[r2SCAN+rVV10] YBiTe3 (R3m): vibrational entropy at 50 K = 45.5 J/(mol K), vibrational entropy at 100 K = 106.5 J/(mol K), vibrational entropy at 200 K = 185.0 J/(mol K), vibrational entropy at 298 K = 233.0 J/(mol K), vibrational entropy at 600 K = 319.0 J/(mol K), vibrational entropy at 1000 K = 382.5 J/(mol K)
[r²SCAN] orthorhombic CuCrHfS₄ (Imma, No. 74): vibrational entropy at 50 K = 18.9 J/(mol K), vibrational entropy at 100 K = 59.5 J/(mol K), vibrational entropy at 200 K = 138.6 J/(mol K), vibrational entropy at 298 K = 197.4 J/(mol K), vibrational entropy at 600 K = 312.9 J/(mol K), vibrational entropy at 1000 K = 400.4 J/(mol K)
[r²SCAN] monoclinic SmSnF₇ (P2₁/c, No. 14): vibrational entropy at 50 K = 19.8 J/(mol K), vibrational entropy at 100 K = 69.3 J/(mol K), vibrational entropy at 200 K = 161.1 J/(mol K), vibrational entropy at 298 K = 232.2 J/(mol K), vibrational entropy at 600 K = 374.4 J/(mol K), vibrational entropy at 1000 K = 486.0 J/(mol K)
[r2SCAN+rVV10] matlockite-type barium bromide fluoride (BaBrF): vibrational entropy at 50 K = 16.5 J/(mol K), vibrational entropy at 100 K = 45.6 J/(mol K), vibrational entropy at 200 K = 88.2 J/(mol K), vibrational entropy at 298 K = 115.8 J/(mol K), vibrational entropy at 600 K = 166.8 J/(mol K), vibrational entropy at 1000 K = 204.9 J/(mol K)
[r2SCAN+rVV10] cubic SrCaAuBi (F4̄3m, No. 216): vibrational entropy at 50 K = 52.4 J/(mol K), vibrational entropy at 100 K = 104.0 J/(mol K), vibrational entropy at 200 K = 167.6 J/(mol K), vibrational entropy at 298 K = 206.0 J/(mol K), vibrational entropy at 600 K = 275.2 J/(mol K), vibrational entropy at 1000 K = 326.0 J/(mol K)
[r2SCAN+rVV10] orthorhombic InCrSe₃ (Pnma, No. 62): vibrational entropy at 50 K = 25.0 J/(mol K), vibrational entropy at 100 K = 66.5 J/(mol K), vibrational entropy at 200 K = 134.0 J/(mol K), vibrational entropy at 298 K = 179.5 J/(mol K), vibrational entropy at 600 K = 264.0 J/(mol K), vibrational entropy at 1000 K = 327.5 J/(mol K)
[r2SCAN+rVV10] BaSrMgBi2 (Cmc21): vibrational entropy at 50 K = 48.0 J/(mol K), vibrational entropy at 100 K = 108.0 J/(mol K), vibrational entropy at 200 K = 185.0 J/(mol K), vibrational entropy at 298 K = 233.0 J/(mol K), vibrational entropy at 600 K = 318.5 J/(mol K), vibrational entropy at 1000 K = 382.0 J/(mol K)
[r²SCAN] cubic Ti₇SiN₈ (Fm3̄m, No. 225): vibrational entropy at 50 K = 5 J/(mol K), vibrational entropy at 100 K = 35 J/(mol K), vibrational entropy at 200 K = 139 J/(mol K), vibrational entropy at 298 K = 240 J/(mol K), vibrational entropy at 600 K = 475 J/(mol K), vibrational entropy at 1000 K = 667 J/(mol K)
[r2SCAN+rVV10] trigonal PtS₂O₆F₂ (P3̄, No. 147): vibrational entropy at 50 K = 34 J/(mol K), vibrational entropy at 100 K = 86 J/(mol K), vibrational entropy at 200 K = 170 J/(mol K), vibrational entropy at 298 K = 236 J/(mol K), vibrational entropy at 600 K = 384 J/(mol K), vibrational entropy at 1000 K = 512 J/(mol K)
[r²SCAN] tetragonal Na₄NpO₅ (I4/m, No. 87): vibrational entropy at 50 K = 14 J/(mol K), vibrational entropy at 100 K = 54 J/(mol K), vibrational entropy at 200 K = 147 J/(mol K), vibrational entropy at 298 K = 223 J/(mol K), vibrational entropy at 600 K = 380 J/(mol K), vibrational entropy at 1000 K = 504 J/(mol K) [lab value: standard entropy = 247.5 J/(mol K) (polycrystal, 298.15 K, integration of low-temperature relaxation calorimetry)]
[r²SCAN] rhombohedral yttrium sulfofluoride (YSF) (R3̄m, No. 166): vibrational entropy at 50 K = 6.3 J/(mol K), vibrational entropy at 100 K = 23.1 J/(mol K), vibrational entropy at 200 K = 57.0 J/(mol K), vibrational entropy at 298 K = 82.2 J/(mol K), vibrational entropy at 600 K = 131.4 J/(mol K), vibrational entropy at 1000 K = 168.9 J/(mol K)
[r2SCAN+U] triclinic LiMnO(PO₄) (P1̄, No. 2): vibrational entropy at 50 K = 4.0 J/(mol K), vibrational entropy at 100 K = 21.6 J/(mol K), vibrational entropy at 200 K = 69.6 J/(mol K), vibrational entropy at 298 K = 115.2 J/(mol K), vibrational entropy at 600 K = 224.0 J/(mol K), vibrational entropy at 1000 K = 316.8 J/(mol K)
[r2SCAN+rVV10] orthorhombic KHo₂CuSe₄ (Cmcm, No. 63): vibrational entropy at 50 K = 43.2 J/(mol K), vibrational entropy at 100 K = 124.0 J/(mol K), vibrational entropy at 200 K = 241.6 J/(mol K), vibrational entropy at 298 K = 317.6 J/(mol K), vibrational entropy at 600 K = 454.4 J/(mol K), vibrational entropy at 1000 K = 555.2 J/(mol K)
[r²SCAN] D022 titanium trialuminide (TiAl3): vibrational entropy at 50 K = 2.0 J/(mol K), vibrational entropy at 100 K = 15.2 J/(mol K), vibrational entropy at 200 K = 54.0 J/(mol K), vibrational entropy at 298 K = 86.4 J/(mol K), vibrational entropy at 600 K = 151.2 J/(mol K), vibrational entropy at 1000 K = 200.8 J/(mol K) [lab value: standard entropy = 94.6 J/(mol K) (γ, 298 K)]
[r²SCAN] monoclinic calcium bichromate (CaCr₂O₇) (P2₁, No. 4): vibrational entropy at 50 K = 37 J/(mol K), vibrational entropy at 100 K = 84 J/(mol K), vibrational entropy at 200 K = 168 J/(mol K), vibrational entropy at 298 K = 233 J/(mol K), vibrational entropy at 600 K = 375 J/(mol K), vibrational entropy at 1000 K = 493 J/(mol K)
[r²SCAN] cubic Ba₂CuTaO₆ (Fm3̄m, No. 225): vibrational entropy at 50 K = 15 J/(mol K), vibrational entropy at 100 K = 59 J/(mol K), vibrational entropy at 200 K = 152 J/(mol K), vibrational entropy at 298 K = 228 J/(mol K), vibrational entropy at 600 K = 384 J/(mol K), vibrational entropy at 1000 K = 507 J/(mol K)